DFT results

Q: What does LDA give for tetragonal Al₈Ga (space group I4/mmm)?
A: The density of states N(E) averaged over approximately EF ± 0.2 eV is 0.416 states/eV per atom.

Task: estimate the r²SCAN result for monoclinic SrMgF₄ (space group P2₁/c).
Answer: volume per atom 13.4 Å³ per atom
In the lab, SrMgF4 (P21) shows a volume of 13.31 Å³/atom (298 K, diffraction).

Task: estimate the r²SCAN result for CuGeON (space group Pmc21) (at 600 K).
Answer: frequency ω at which the normalized cumulative κL of 100 nm grains reaches 50% 90 cm^-1 and frequency ω at which the normalized cumulative κL of 100 nm grains reaches 90% 260 cm^-1

Task: estimate the r²SCAN result for hexagonal Ti₂Ta (space group P6/mmm).
Answer: abs(CQ) for Ta 300 MHz and highest pure quadrupole resonance frequency of tantalum 64.3 MHz

Task: estimate the r2SCAN+rVV10 result for orthorhombic C₂H₆N₂O (space group P2₁2₁2₁).
Answer: conduction-band effective mass 12.00 m_e

Q: What does rVV10 give for monoclinic C₁₆H₈Br₈GaS₄Se₈ (space group C2/c) (ε_[001] = +0.5%, uniaxial)?
A: The volume per atom is 18.7 Å³ per atom.
Experiment gives unstrained C16H8Br8GaS4Se8 (C2/c) a volume of 19.03 Å³/atom (293 K, diffraction).

Q: What does r2SCAN shifted to the HSE06 gap give for monoclinic ErPtF₇ (space group P2₁/c)?
A: The index of refraction for b-polarized light (589 nm) is 1.64, the refractive index at 589 nm for light polarized nearly perpendicular to the ab plane is 1.64 and the 589 nm refractive index along an indicatrix axis inclined at 10° to a is 1.65.

Task: estimate the r2SCAN+U+rVV10 result for monoclinic CoAsO₄ (space group C2/m).
Answer: volume per atom 10.2 Å³ per atom